CaScTiPt2 (I-4m2)
functional: hybrid DFT (HSE06)
elastic stiffness c33: 146.4 GPa
elastic stiffness c44: 29.29 GPa
ν_VRH: 0.383
polycrystalline longitudinal elastic wave velocity vl: 4.172 km/s
S-wave velocity of the polycrystalline material: 1.815 km/s
Debye temperature from elastic constants: 220.5 K

amorphous Zr70Si16Ta14
functional: DFT (r2SCAN)
remark: a learned potential made the glass; this method failed its lab check
thermal conductivity at 600 K: 9.32 W/(m·K)

Dy3Ni13B2 (P6/mmm)
functional: DFT (r2SCAN)
phonon cut-off frequency ν_max: 640 1/cm
arithmetic mean of the phonon frequencies: 220 1/cm
Debye temperature from the mean phonon frequency: 422 K
maximum phonon gap width Δω_max: 138 1/cm
zero-point vibrational energy: 40.9 meV/atom
cV(298 K): 0.315 kJ/(kg K)

Ac3PuO7 (Cmcm)
functional: r2SCAN+U
magnetic moment at the Pu site: 2.79 μB

YHfSb (P4/nmm)
functional: PET-MAD-S 1.6 (machine-learned potential)
Voigt–Reuss–Hill shear modulus: 37.00 GPa
Hill Young's modulus EH: 95.70 GPa
elastic stiffness c11: 101.8 GPa
elastic stiffness c12: 73.64 GPa
elastic stiffness c13: 46.93 GPa
elastic stiffness c33: 158.5 GPa

ordered Hf0.5Ti0.5NiSi (Amm2), ε_biax = +3% in the (001) plane, all other strains zero
functional: DFT (LDA)
remark: doubtful: the average over energy may be far from the value at the Fermi level itself, and can even change the other way
DOS within ~0.2 eV of EF: 0.607 states/eV per atom

Ta2O5 (110)/NiAl (110) interface
functional: r2SCAN+rVV10 with HSE06 band edges
barrier height ΦBn: 1.54 eV

SrCaGa (P4/nmm)
functional: DFT (r2SCAN)
computed bandgap energy: 0.0 eV

RbCuZrS3 (Cmcm)
functional: DFT (PBEsol)
E_f: -1.3 eV atom⁻¹

K3Ce2PrS6 (C2/m)
functional: r2SCAN+rVV10
E(VB) − E(VB−1) in the spin channel of the valence-band maximum: 0.00 eV
magnitude of the VBM offset between spin channels: 2.04 eV

TaPt2 (Cmcm)
functional: WC
volume per atom: 16 Å^3/atom
measured: volume 15.90 Å³/atom (diffraction)

ordered InPSTe2.5Se0.5 (P1), uniaxial strain ε = +1% along [010]
functional: DFT (r2SCAN)
remark: doubtful: two programs disagree under PBEsol
c: 8.711 Å

MoGeSi (P4/nmm)
functional: DFT (PBEsol)
minimum optical phonon frequency ω_min at the Γ point (imaginary modes negative): 141.4 1/cm

Na2EuZnSb2 (Pmc21)
functional: r2SCAN+U
⟨μ_spin(Eu)⟩ including induced moments: 6.98 μB

SrMg2Au2 (P4/mmm)
functional: DFT (r2SCAN)
real part of the relative permittivity at 633 nm: -16
Im(ε) at 633 nm: 7.9

non-crystalline As–Se–S (19 at.% As, 37 at.% Se and 44 at.% S)
functional: r2SCAN+rVV10
remark: a learned potential made the glass; this method failed its lab check; its conductivities tend to be low
κAF at 300 K: 0.133 W/(m·K)
Dth at 300 K: 0.101 mm²/s

Pd7Pt (Fm-3m)
functional: DFT (r2SCAN)
volume per atom: 15 Å^3/atom

AgNi(SO4)2 (P-1), temp. 300 K
functional: r2SCAN+U
κph: 1.2 W/(m·K)
κL (isotopically pure): 1.2 W/(m·K)
phonon thermal conductivity κph in grains of size 100 nm: 1.1 W/(m·K)
lattice thermal diffusivity αL: 0.55 mm²/s
CV per unit volume: 2.21 MJ/(m³ K)

Mg14AlSb (P-6m2)
functional: DFT (r2SCAN)
Al 3p partial density of states at the Fermi level per eV per Al atom: 0.51
Sb 5s partial density of states at the Fermi level per eV per Sb atom: 0.014
Sb 5p partial density of states at the Fermi level per eV per Sb atom: 0.26

GdRh (Pm-3m)
functional: DFT (r2SCAN)
real part of the relative permittivity at 633 nm: -2.6
Im(ε) at 633 nm: 12

Tl3Pb2SbS6 (C2/m)
functional: r2SCAN + spin-orbit coupling
spin splitting of the valence band: 0.00 meV
coefficient α of the SOC-induced valence-band spin splitting: 0.00 eV Å
energy separation of the spin-split conduction bands: 0.00 meV
CB spin-splitting coefficient α: 0.00 eV Å

ordered LaMg0.5Zn0.5 (P4/mmm)
functional: DFT (r2SCAN)
n(La 5d) per atom summed over filled states: 2.7
occupied La 5d band center relative to the Fermi level: -1.28 eV
n(La 4f) per atom summed over filled states: 0.1
occupied La 4f band center relative to the Fermi level: -0.77 eV
n(Zn 3d) per atom summed over filled states: 9.9
occupied Zn 3d band center relative to the Fermi level: -7.12 eV

BaCuP (P63/mmc), electron transport
functional: HSE06 + spin-orbit coupling
thermoelectric power at 900 K and a carrier density of 1e+18 cm⁻³: 10 μV/K
thermoelectric power at 900 K and a carrier density of 1e+19 cm⁻³: -1 μV/K
thermoelectric power at 900 K and a carrier density of 1e+20 cm⁻³: -91 μV/K
thermoelectric power at 900 K and a carrier density of 1e+21 cm⁻³: -84 μV/K

SiTe (P-3m1)
functional: r2SCAN+rVV10
exfoliation energy: 57.7 meV Å⁻²
E_exfol/atom: 372 meV/atom
vacuum potential jump across the isolated layer: 0.57 eV
out-of-plane distance between a layer's outermost nuclei: 1.52 Å

Th2AuSi3 (P-6m2)
functional: DFT (r2SCAN)
n(Th 6d) per atom summed over filled states: 2.9
occupied Th 6d band center relative to the Fermi level: -2.89 eV
n(Th 5f) per atom summed over filled states: 0.5
occupied Th 5f band center relative to the Fermi level: -1.97 eV
n(Au 5d) per atom summed over filled states: 9.4
occupied Au 5d band center relative to the Fermi level: -6.03 eV

wurtzite AlN (P63mc), complex formed by a native N interstitial and a native N interstitial (N_i–N_i)
functional: hybrid DFT (HSE06)
pairing energy for (N_i-N_i) (q = +2) formed from N_i (q = +1) + N_i (q = +1) (positive = bound): 1.92 eV
pairing energy for (N_i-N_i) (q = +1) formed from N_i (q = 0) + N_i (q = +1) (positive = bound): 2.08 eV
pairing energy for (N_i-N_i) (q = 0) formed from N_i (q = 0) + N_i (q = 0) (positive = bound): 1.62 eV
pairing energy for (N_i-N_i) (q = -1) formed from N_i (q = -1) + N_i (q = 0) (positive = bound): 0.91 eV
pairing energy for (N_i-N_i) (q = -2) formed from N_i (q = -1) + N_i (q = -1) (positive = bound): 0.17 eV

KNaZnTe2 (I-4m2)
functional: DFT (PBEsol)
minimum optical phonon frequency ω_min at the Γ point (imaginary modes negative): 55.78 1/cm

ordered GeSe0.5Te0.5 (P21/m)
functional: rev-vdW-DF2
minimum optical phonon frequency ω_min at the Γ point (imaginary modes negative): 20.28 1/cm

WC-type WN
functional: DFT (LDA)
DOS within ~0.4 eV of EF: 0.488 states/eV per atom

BiScCr2O6 (R3)
functional: r2SCAN+U
computed Eg (nonpolar reference): 1.97 eV

SrBi2O4 (C2/m), uniaxial strain ε = -1% along [001]
functional: r2SCAN+D3(BJ)
total energy per atom referenced to zero strain: 0.121 meV/atom
uniaxial stress (tension positive): -0.238 GPa

non-crystalline As–Te–Se (31 at.% As, 50 at.% Te and 19 at.% Se)
functional: r2SCAN+rVV10
remark: a learned potential made the glass; this method failed its lab check; its conductivities tend to be low
thermal conductivity at 100 K from Allen-Feldman theory: 0.125 W/(m·K)
thermal conductivity at 150 K from Allen-Feldman theory: 0.129 W/(m·K)
thermal conductivity at 200 K from Allen-Feldman theory: 0.131 W/(m·K)
thermal conductivity at 250 K from Allen-Feldman theory: 0.132 W/(m·K)
thermal conductivity at 400 K from Allen-Feldman theory: 0.133 W/(m·K)
thermal conductivity at 500 K from Allen-Feldman theory: 0.133 W/(m·K)